DFT results

We ran HSE on monoclinic YPm2Li3Te6 [C2/m, #12] (remark: 4f levels left out) and found that its calculated band gap is 1.41 eV.
When monoclinic ordered ZnS0.5Se0.25Te0.25 [C2/m, #12] is calculated with TM, the calculated band gap is 0.00 eV.
When POFCl2 [P21/c] (at 8 GPa) is calculated with r2SCAN+D3(BJ), the calculated band gap is 6.07 eV.
When orthorhombic CSe2 [Pbcn, #60] (pressure: 6 GPa) is calculated with M05, the calculated band gap is 2.36 eV.
We ran HSE06+D3 on tetragonal ordered CdTe0.5Se0.25S0.25 [I-42m, #121] and found that its calculated band gap is 1.45 eV.
We ran HSE on tetragonal CdAgLaF6 [P4_2nm, #102] and found that its calculated band gap is 4.23 eV.
We ran HISS on tetragonal PtMo [P4/mmm, #123] and found that its calculated band gap is 0.00 eV.
When monoclinic ordered CdAs0.5P1.5 [C2, #5] is calculated with evGW0@PBEsol, the calculated band gap is 1.09 eV.
We ran HSE on Dy2ZnS4 [Pnma] (remark: 4f levels left out) and found that its calculated band gap is 3.28 eV. In the lab, Dy2ZnS4 (orthorhombic) shows a band gap of 3.1 eV.
When chalcopyrite GaCuS2 [I-42d, #122] is calculated with r2SCAN0, the calculated band gap is 3.23 eV. In experiments on GaCuS2 (I-42d), the band gap is 2.33 eV.
When tetragonal OsRuGd2P2O2 [P-4m2, #115] is calculated with HSE, the calculated band gap is 0.00 eV.
When rhombohedral Cr3V4 [R-3m, #166] is calculated with r²SCAN, the calculated band gap is 0.00 eV.
We ran r²SCAN on orthorhombic ZnPd2Sc2 [Immm, #71] and found that its calculated band gap is 0.00 eV.
When cubic Sn18Zn4Ba4Ge [I-43m, #217] is calculated with r²SCAN, the calculated band gap is 0.32 eV.
We ran HSE on HgSnBi2 [Fm-3m] (at 4.5 GPa) and found that its calculated band gap is 0.00 eV.
We ran HSE on Pb7Se3Te4 [R3m] and found that its calculated band gap is 0.98 eV.
When cubic Ga4Mn [Im-3m, #229] (under biaxial strain of -1% in the (110) plane) is calculated with HSE (remark: not the ground state), the calculated band gap is 0.00 eV. When unstrained Ga4Mn (Im-3m) is measured, the band gap is 0 eV (a metal, no gap).
When CsSrInBr6 [P312] (on the lattice of CsSrInCl6) is calculated with HSE, the calculated band gap is 4.19 eV.
We ran HSE on orthorhombic AlHg2CsS4 [I222, #23] and found that its calculated band gap is 2.81 eV.
When orthorhombic Sc4GeCl6 [Pbam, #55] is calculated with HSE, the calculated band gap is 0.00 eV.
When monoclinic MnZnF4 [Cc, #9] is calculated with HSE, the calculated band gap is 4.61 eV.
We ran r2SCAN+rVV10 on rhombohedral BiLuTe3 [R3m, #160] and found that its calculated band gap is 1.27 eV.
We ran r2SCAN+U+rVV10 on monoclinic V2LiRb3Cl9 [C2/m, #12] and found that its calculated band gap is 0.00 eV.
When tetragonal Ag3LiY2Ba2 [I4mm, #107] (uniaxially strained by -1.5% along [001]) is calculated with HISS, the calculated band gap is 0.00 eV.
We ran HSE on monoclinic SnCrSe2 [P2_1/m, #11] and found that its calculated band gap is 0.00 eV.
We ran B3PW91 on CuGaSi2O6 [R3] (at 10 GPa) and found that its calculated band gap is 3.06 eV.
When rhombohedral BiNa2RbF6 [R3, #146] is calculated with HSE, the calculated band gap is 6.32 eV.
When monoclinic Ga2SrO4 [C2, #5] is calculated with DD-RSH-CAM with spin-orbit coupling, the calculated band gap is 6.62 eV. Measurements on Ga2SrO4 (phase not stated) find an optical gap of 4.7 eV (optical absorption).
When tetragonal BaLi2SiS4 [I-42m, #121] (in the Li2RaSiS4 lattice) is calculated with HSE, the calculated band gap is 3.78 eV.
When monoclinic WVGe4 [C2/m, #12] (under biaxial strain of -0.8% in the (100) plane) is calculated with vdW-DF2, the calculated band gap is 0.00 eV.
When tetragonal Sn2Ir2Ca [P4/nmm, #129] is calculated with HSE, the calculated band gap is 0.00 eV.
When rhombohedral Ga4CdSb4S [R3m, #160] (+2.4% axial strain along [11-20] at fixed cross-section) is calculated with vdW-DF2 (remark: doubtful: the gap is so narrow that the bands may be crossed or inverted), the calculated band gap is 0.07 eV.